Computed values

According to r2SCAN+rVV10, the Cu-Hg compound CuHg₂ (space group P4/mmm, no. 123) has a calculated bandgap of 0.00 eV.

According to GGA-PBEsol, the cadmium telluride CdTe (at 4 gigapascals) has an atomic volume of 31.6 Å³/atom. Experimentally, CdTe (F-43m) at ambient pressure has a volume of 34.01 Å³/atom (diffraction).

According to HSE03, ordered Mg₀.₅Zn₀.₅O (112̄0) (space group P3m1, no. 156) (t_film = 9.8 Å) has a surface IP of 6.73 eV.

At the HSE level, YSnSbO₆ (space group P321, no. 150) shows a calculated bandgap of 4.58 eV.

According to GGA-PBEsol, wurtzite GaN (space group P63mc) (-0.75% biaxial strain in the (0001) plane) has a Debye temperature from elastic constants of 616.5 K. In the lab, unstrained GaN (wurtzite, P63mc) shows a Debye temperature of 600 K.

According to rVV10, half-Heusler TiCoSb has an atomic volume of 17.3 Å³/atom.

According to HSE, BaCl₂·2H₂O (space group P2₁/c, no. 14) has a calculated smallest valence-to-conduction band separation at the same k-point of 6.84 eV.

According to PET-MAD-S 1.6+D3(BJ) (machine-learned potential), the (111) surface of cesium tin iodide Cs₂SnI₆ (space group Fm3̄m, no. 225) (t_film = 20.0 Å) has a surface energy per unit area of 0.14 J m-2.